Calculations on CuZnVO4 (R3) (temperature: 300) with Boltzmann equation in r²SCAN+U yield a mean lattice thermal conductivity in r2SCAN+U at 300 K of 0.77 W/(m K), a lattice thermal conductivity in its worst direction at 300 K by the Boltzmann equation in r2SCAN+U of 0.67 W/(m K), a ratio of the best direction's lattice thermal conductivity to the worst's at 300 K by the Boltzmann equation in r2SCAN+U of 1.47, a mean width of the phonons, as a share of their frequency, at 300 K by the Boltzmann equation in r2SCAN+U of 7.11 % and a share of the lattice thermal conductivity that is tunnelling between modes at 300 K by the Boltzmann equation in r2SCAN+U of 57.33 %.
Calculations on V2InO6 (C2/m) with WC yield a magnetic moment of 0.11 μB/atom.
Calculations on Y2PdGe6 (Amm2) with r2SCAN meta-GGA yield an interband ε2 (0.5 eV) of 64, an interband ε2 (0.75 eV) of 55, an interband ε2 (1 eV) of 41, an interband ε2 (1.25 eV) of 33, an interband ε2 (1.5 eV) of 30 and an interband ε2 (2 eV) of 21.
With r²SCAN+U, we obtain for Ni2SiO4 (Fd-3m) an elastic constant (C11) of 373 GPa, an elastic constant (C12) of 150 GPa and an elastic constant (C44) of 109 GPa. When it is measured, the C11 is 366 GPa (spinel, single crystal, 298 K), the C12 is 155 GPa (single crystal, 293 K, Brillouin spectroscopy) and the C44 is 106 GPa (spinel, single crystal, 298 K).